Computed values

| crystal | space group | system | functional | volume [Å³/atom] | experimental value |
|---|---|---|---|---|---|
| Na2RaSnSe4 | I-42m | - | MS-PBEl | 32.0 | - |
| Sc10CuAu | I4/mmm | - | PET-OMat-S (machine-learned potential) | 22.8 | - |
| TiPtCu2 | Pmmn | - | r2SCAN | 13.5 | - |
| AgHgGaSe3 | C2221 | - | r2SCAN+rVV10 | 25.3 | - |
| MgCd2IrO6 | P21/c | - | HSE06 | 11.3 | - |
| L12 VRh3 | - | [001] axis strained uniaxially by -2.4% | MS1 | 13.2 | unstrained VRh3 (Pm-3m): volume 13.55 Å³/atom (diffraction) |
| C11H18N2Sn | P-1 | - | r2SCAN+rVV10 | 8.8 | - |
| ThZn2 | P6/mmm | - | r2SCAN | 21.4 | volume 21.23 Å³/atom (diffraction) |